Calculated properties

Ba<sub>2</sub>Cl<sub>3</sub>Br [P-3m1, no. 164]; PBEsol; enthalpy of formation: -2.5 eV atom⁻¹
B2 HfRu [Pm-3m, no. 221]; r2SCAN+rVV10; enthalpy of formation: -0.9 eV atom⁻¹ [experiment: formation enthalpy -183.6 kJ/mol (calorimetry)]
Ce<sub>2</sub>PbC<sub>2</sub> [C2/c, no. 15]; r2SCANh; enthalpy of formation: -0.5 eV atom⁻¹
SnGe<sub>5</sub>Si<sub>2</sub> [R3m, no. 160]; r2SCAN+SOC; enthalpy of formation: 0.1 eV atom⁻¹
Na<sub>2</sub>ScGaS<sub>4</sub> [I-4, no. 82]; r2SCAN+D3(BJ); enthalpy of formation: -1.5 eV atom⁻¹
magnesium titanate [P-1, no. 2]; r2SCAN; enthalpy of formation: -3.1 eV atom⁻¹ [experiment: MgTiO3 (R-3): formation enthalpy -3.26 eV/atom (298 K, Kubaschewski's thermochemical tables)]
La2MgSnO6 [P21/c]; PBE0; enthalpy of formation: -2.9 eV atom⁻¹
copper zinc germanium sulfide [Aem2, no. 39]; r2SCAN; enthalpy of formation: -0.6 eV atom⁻¹